Simulation summary

Rh₃Ir₄ in I4/mmm by DFT-r2SCAN → electrons per atom (filled shells, Rh 4d) 8.2, band centre from the Fermi level (filled shells, Rh 4d) -3.18 eV, electrons per atom (filled shells, Ir 5d) 7.8, band centre from the Fermi level (filled shells, Ir 5d) -3.95 eV
Li₂Cu₂TeO₆ in C2/m, calculated at 300 K by DFT-r2SCAN → median speed (heat carriers along the best direction) 3.2 km/s, median lifetime (heat carriers along the best direction) 8.8 ps
LaScAu₄ in P4/mmm by DFT-r2SCAN → resistivity times mean free path along worst axis 16.9 ×10⁻¹⁶ Ω m²
rhombohedral KNbO₃ in R3m by DFT-PBEsol → volume 12.8 Å³/atom; vs measured: KNbO3 (P4mm): volume 12.98 Å³/atom (diffraction)